Computed values

TaNbPd12Zn2 (I4/mmm) by AM05 (remark: doubtful: it includes the strain energy of another functional's geometry) => heat of formation -0.5 eV/atom
AgAuIn4 (P-6m2, no. 187), 3 + 3 superlattice by HSE06 => heat of formation -0.1 eV/atom
RuS (P4/nmm) by r2SCAN+rVV10 => heat of formation -0.4 eV/atom
BaSm2PdO5 (P4/mbm, no. 127) by r2SCAN => heat of formation -2.9 eV/atom
Co5Ge7 (I4mm, no. 107) by r2SCAN => heat of formation -0.1 eV/atom
Sc6In4AlGa (I4/mmm, no. 139) by PET-MAD-S 1.6 (machine-learned potential) => heat of formation -0.5 eV/atom
MgCd2O3 (P-3m1, no. 164) by r2SCAN => heat of formation -1.8 eV/atom
Ni2Au (I4/mmm, no. 139) by AM05 => heat of formation 0.1 eV/atom
SrRh2Ga5 (Immm, no. 71) by r2SCAN => heat of formation -0.6 eV/atom
boron monoselenide (P63/mmc, no. 194) by HSE06 (remark: doubtful: it includes the strain energy of another functional's geometry) => heat of formation 1.1 eV/atom
Y2ZrRh3 (P-3m1) by PBEsol => heat of formation -0.8 eV/atom
NaInTe2 (P-3m1, no. 164) by HSE06 (remark: doubtful: it includes the strain energy of another functional's geometry) => heat of formation -0.7 eV/atom
ZrRh3Ga2 (P-3m1, no. 164) by r2SCAN => heat of formation -0.8 eV/atom
Bi3Se4 (R-3m) by rev-vdW-DF2 => heat of formation -0.3 eV/atom [experimental value: formation enthalpy -204.5 kJ/mol, or -0.3028 eV/atom (powder, 298 K, EMF of concentration cells)]
Li9SrAl3 (C2/m, no. 12) by r2SCAN => heat of formation -0.1 eV/atom
Ag3IrF8 (C2, no. 5) by r2SCAN => heat of formation -1.4 eV/atom
SrAu2GeSe4 (I222, no. 23) by r2SCAN+rVV10 => heat of formation -0.7 eV/atom
PrPtSb (P63mc, no. 186) by r2SCAN => heat of formation -1.3 eV/atom
BaMgAg2 (R3m) by r2SCAN => heat of formation -0.2 eV/atom
C26H22O10 (P-1) by r2SCAN+rVV10 => heat of formation -0.4 eV/atom
LaPd4Au (F-43m) by r2SCAN => heat of formation -0.6 eV/atom
NiAu2(NH3)2(CN)4 (C2/c, no. 15) by r2SCAN+rVV10 => heat of formation 0.0 eV/atom
WMo2 (P-3m1, no. 164) by r2SCAN => heat of formation 0.0 eV/atom
trititanium pentoxide (C2/c, no. 15) by r2SCAN+U => heat of formation -3.1 eV/atom [experimental value: Ti3O5 (C2/m): formation enthalpy -2457.2 kJ/mol, or -3.1834 eV/atom (298 K)]